Simulation summary

[r2SCAN+rVV10] Y6As5Te in No. 12: volume = 25.1 Å³/atom
[r²SCAN] Cu2In2SeSTe2 in No. 5: volume = 26.4 Å³/atom
[r2SCAN+rVV10] C8H10N2 in No. 14: volume = 8.5 Å³/atom [experiment: volume 9.35 Å³/atom (295 K, diffraction)]
[HSE06] Cs3NbO4 in No. 44, under biaxial strain of +1.5% in the (001) plane: volume = 27.5 Å³/atom
[PET-OMat-S (machine-learned potential)] Ta3Nb2CrC6 in No. 156, uniaxial strain ε = -3% along [1-100]: volume = 10.8 Å³/atom
[TM] B11 TiAg in No. 129: volume = 16.9 Å³/atom [experiment: TiAg (P4/mmm): volume 17.17 Å³/atom (diffraction)]
[LDA] ScPtPdIn in F-43m: volume = 16.6 Å³/atom
[r²SCAN] ordered CaSe0.5Te0.5 in No. 187: volume = 36.0 Å³/atom
[r2SCAN+rVV10] ordered Ga0.5Al0.5Te in No. 187: volume = 30.8 Å³/atom
[PBEsol] CrB-type scandium monosilicide, at a pressure of 4 GPa: volume = 17.1 Å³/atom
[r²SCAN] Ba6In2Bi in No. 71: volume = 47.4 Å³/atom
[r²SCAN] K8MnGa4Al3O16(OH)4 in No. 1: volume = 14.8 Å³/atom
[SCAN+rVV10] SrHOCl in No. 186: volume = 18.2 Å³/atom
[PET-OMat-S (machine-learned potential)] Sn2Cd3S3Se2 in R3m: volume = 30.8 Å³/atom
[r2SCAN+rVV10] SrCaPI in No. 160: volume = 31.6 Å³/atom
[rMS-RPBEl] Rb2PdP2 in No. 63: volume = 31.2 Å³/atom
[r2SCAN+U] MgVP2O7 in No. 2: volume = 10.9 Å³/atom
[PBEsol+D3] CsNa2Bi in No. 225: volume = 32.9 Å³/atom
[r²SCAN] Y2Co2In3 in C2/m: volume = 21.1 Å³/atom
[rigid-ion Morse (force field)] BaZrO3 in R-3c (remark: doubtful): volume = 14.8 Å³/atom [experiment: BaZrO3 (Pm-3m): volume 14.73 Å³/atom (diffraction)]
[PBEsol] tetragonal LaC2 in I4/mmm: volume = 16.5 Å³/atom [experiment: volume 16.95 Å³/atom (diffraction)]
[SevenNet-l3i5 (machine-learned potential)] KZn2BO3Cl2 in No. 155: volume = 21.7 Å³/atom
[r2SCAN+U] Ba3Mo2O7 in No. 139: volume = 15.0 Å³/atom
[r²SCAN] Ga5Si in Pmma: volume = 18.4 Å³/atom